Values from experiment

composition & method & unit cell volume \\
\hline
CeNi9Ge4 (tetragonal, I4/mcm, 56 atoms per cell, powder x-ray diffraction) & experiment & 748.6 Å³, or 13.37 Å³ per atom \\
EuS (rocksalt, Fm-3m, Z = 4, 298.15 K) & experiment & 212.6 Å³, or 26.57 Å³ per atom \\
CoCO7N11H14 (I41md, Z = 4, 133 K, diffraction) & experiment & 1191 Å³, or 8.76 Å³ per atom \\
TbCo9Si4 (I4/mcm, Z = 4, polycrystal, 295 K, powder X-ray diffraction) & experiment & 689.4 Å³, or 12.31 Å³ per atom \\
Gd3CoNi (C2/m, 20 atoms per cell, 296 K, diffraction) & experiment & 460.5 Å³, or 23.03 Å³ per atom \\
Be (β, bcc, Im-3m, 2 atoms per cell, high-temperature form) & experiment & 16.6 Å³, or 8.30 Å³ per atom \\
As2PbO4 (P21/c, 28 atoms per cell, diffraction) & experiment & 469.2 Å³, or 16.76 Å³ per atom \\
Ba3ZnTa2O9 (perovskite, P-3m1, Z = 1, ceramic) & experiment & 205.5 Å³, or 13.70 Å³ per atom \\
YNi3Ga2 (alloy, P6/mmm, 18 atoms per cell, X-ray powder diffraction) & experiment & 269.5 Å³, or 14.97 Å³ per atom \\
PdAsS (P213, Z = 4) & experiment & 210.5 Å³, or 17.54 Å³ per atom \\
LiNbO3 (R3c, hexagonal axes, Z = 6, 293 K, diffraction) & experiment & 318.7 Å³, or 10.62 Å³ per atom \\
LuS (NaCl type, Fm-3m, 8 atoms per cell, 298 K) & experiment & 153.6 Å³, or 19.20 Å³ per atom \\